Calculated properties

Crystal; Symmetry; Case; Functional; Remark; Result; observed
Hf(SO4)2 (hafnium disulfate); Pnma, orthorhombic; at a temperature of 300 K; DFT (r2SCAN); -; "frequency below which heat is carried (50%) 53 cm-1; frequency below which heat is carried (90%) 271 cm-1"; -
B6Ba7O18Zr; R-3, rhombohedral; -; r2SCAN with spin–orbit coupling; -; r2SCAN gap with the coupling 4.57 eV; -
Ba5Mg2Sr4; Pbam, orthorhombic; -; DFT (r2SCAN); -; "electrons per atom (filled shells, Ba 5p) 6.0; band centre from the Fermi level (filled shells, Ba 5p) -14.59 eV"; -
FeMn2Pt8; C2/m, monoclinic; -; DFT (r2SCAN); -; "sizes of spin moments (with spin-orbit coupling, Mn) 3.98 μB; sizes of spin moments (with spin-orbit coupling, Fe) 3.48 μB; net spin moment (with spin-orbit coupling) 4.28 μB per formula unit"; -
amorphous Fe60Co8B20P12 (at.%); -; -; DFT (r2SCAN); a learned potential made the glass; "harmonic heat capacity (500 K) 0.530 J/(g K); harmonic heat capacity (600 K) 0.540 J/(g K)"; -
K2Mn(SeO4)2·2H2O; P-1; -; r2SCAN+U shifted to the HSE06 gap; -; "refractive index at 589 nm (at 18° from c) 1.62; refractive index at 589 nm (at 61° from b) 1.66; refractive index at 589 nm (at 29° from a) 1.66"; -
NiTaO4; P2/c; -; r2SCAN+U; -; "sizes of spin moments (with spin-orbit coupling, Ni) 1.06 μB; net spin moment (with spin-orbit coupling) 1.00 μB per formula unit"; -
Ga2I4Sr; C2/m, monoclinic; -; hybrid DFT (HSE06); -; calculated band gap 3.0 eV; -
amorphous (Al2O3)0.219(HfO2)0.329(Sc2O3)0.151(SiO2)0.301; -; -; r2SCAN+rVV10; a learned potential made the glass; "density 4.827 g/cm³; Young's modulus 122.435 GPa; mean coordination of the cations 5.122; mean bond length 1.940 Å; formation energy -3.392 eV/atom"; -
cubic hafnium vanadate; Pa-3, cubic; -; DFT (r2SCAN); -; "depth of the self-trapped hole's level 1.34 eV; hole self-trapping energy 0.54 eV"; -
beta-gallium sesquiselenide; Cc, monoclinic; -; PBE+D3; -; formation energy -0.6 eV per atom; Ga2Se3 (phase not stated): formation enthalpy = -406 kJ/mol
Ba8PdAu2N; Cmmm; -; DFT (r2SCAN); -; "field gradient Vzz (N) -0.38 ×10²¹ V/m²; field gradient's asymmetry (N) 0.89; quadrupole coupling size (N) 0.189 MHz; highest NQR line (N) 0.184 MHz"; -
ordered In0.75Al0.25P; P-43m, cubic; point defect O_P; hybrid DFT (HSE06); further charges may be stable; "transition level above valence band (+1/-1) 1.30 eV; transition level below conduction band (+1/-1) 0.71 eV"; -
Co4Mn3V; I4/mmm, tetragonal; -; DFT (r2SCAN); -; net magnetic moment 1.7 μB per atom; -
CsIO3 (caesium iodate); Pmn2_1, orthorhombic; -; DFT (r2SCAN); -; "shear modulus 15 GPa; Young's modulus 36 GPa"; -
Ag2HgSiTe4; I-4, tetragonal; temperature: 600, bands: hse06, carriers: electrons, doping: 19; phonons at Γ and the response to a field (r2SCAN); -; "static permittivity, as AMSET was given it 15.5; polar phonon's effective energy 10 meV"; -
Al3C3Y; P6_3/mmc, hexagonal; -; DFT (r2SCAN); -; "electrons per atom (filled shells, Y 4d) 1.9; electrons per atom (filled shells, Al 3p) 1.5; electrons per atom (filled shells, C 2p) 3.8; band centre from the valence band top (filled shells, C 2p) -2.90 eV"; -
CuAu-I In0.5Al0.5As; -; -; r2SCAN's bands fitted to HSE06's (with spin-orbit coupling); -; band gap of the bands used, in HSE06 with spin-orbit coupling 1.43 eV; -
Mn5Nb4Ti; P4/mmm, tetragonal; -; DFT (r2SCAN); -; formation energy 0.0 eV per atom; -
BN (boron nitride); F-43m, cubic; -; DFT (r2SCAN); -; "mean phonon frequency (B) 881 cm-1; mean phonon frequency (N) 833 cm-1"; -
In2S3 (diindium trisulfide); P-3m1, trigonal; -; r2SCAN+rVV10; -; formation energy -0.8 eV per atom; In2S3 (I41/amd): formation enthalpy = -355.6 kJ/mol (298 K)
α-elemental nitrogen; Pa-3, cubic; at 4.5 GPa; PBEsol+D3(BJ); -; calculated smallest direct gap 6.507 eV; N2 (Pa-3): optical gap = 8.5 eV (film, 6 K, VUV absorption)
NaUO3 (sodium uranate(V)); Pnma, orthorhombic; -; r2SCAN+U; -; "longitudinal sound speed 4.83 km/s; transverse sound speed 2.83 km/s; mean sound speed 3.14 km/s; Debye temperature 387 K; minimum lattice thermal conductivity 1.0 W/(m K)"; -
type-A CoSi2(111)/Si(111) interface with B substituted for Si; -; at a coverage of 1.95 × 10¹⁴ atoms cm⁻²; DFT (r2SCAN); "another sort of site lies lower; a nearly equal site gives another shift; the Fermi level reaches a band edge; a lone dopant may differ; an idealized interface; this method failed its lab check"; "electron barrier 0.76 eV; hole barrier 0.01 eV"; -
RhSbP; P21/c; at 300 K; DFT (r2SCAN); -; "lattice thermal conductivity (a) 25 W/(m K); lattice thermal conductivity (b) 26 W/(m K); lattice thermal conductivity (c) 25 W/(m K)"; -
2H-stannic sulfide; P-3m1, trigonal; point defect N_S; r2SCAN+rVV10 with HSE06 band edges; further charges may be stable; "unpaired electrons (charge +3) 0.00; unpaired electrons (charge 0) 1; unpaired electrons (charge -1) 0.00"; -
As3Ra; C2/m, monoclinic; -; r2SCAN+rVV10; -; "reflectance (450 nm) 36 %; reflectance (550 nm) 39 %; reflectance (633 nm) 36 %; reflectance (650 nm) 36 %"; -
Mg6S8Zr; Fm-3m, cubic; -; DFT (r2SCAN); -; "vibrational free energy (50 K) 41 meV/atom; vibrational free energy (100 K) 39 meV/atom; vibrational free energy (200 K) 26 meV/atom; vibrational free energy (298 K) 4 meV/atom; vibrational free energy (600 K) -107 meV/atom; vibrational free energy (1000 K) -313 meV/atom"; -
Tm(HCO2)3; R3m; holes; r2SCAN with spin–orbit coupling; -; "Seebeck coefficient at 600 K (doping 1e+18 per cm³) 832 μV/K; Seebeck coefficient at 600 K (doping 1e+19 per cm³) 634 μV/K; Seebeck coefficient at 600 K (doping 1e+20 per cm³) 435 μV/K; Seebeck coefficient at 600 K (doping 1e+21 per cm³) 235 μV/K"; -
NiRh6Ru; P4/mmm, tetragonal; -; DFT (r2SCAN); -; states at the Fermi level 1.04 per eV per atom; -
orthorhombic lanthanum scandium oxide; -; point defect N_O, 8d (0.2, 0.55, 0.7), at the defect's most favourable chemical potentials; r2SCAN with HSE06 band edges; -; "formation energy with Fermi level at valence band top (charge +3) -1.60 eV; formation energy with Fermi level at valence band top (charge +2) -0.61 eV; formation energy with Fermi level at valence band top (charge 0) 2.05 eV; formation energy with Fermi level at valence band top (charge -1) 4.16 eV"; -
CNTi3Zn; P-3m1, trigonal; -; DFT (r2SCAN); -; "plasma frequency 2.88 eV; rms Fermi velocity 3.09 ×10⁵ m/s; resistivity times mean free path 19.4 ×10⁻¹⁶ Ω m²; lowest plasma frequency 1.36 eV; highest plasma frequency 3.39 eV; resistivity times mean free path along best axis 14.2 ×10⁻¹⁶ Ω m²"; -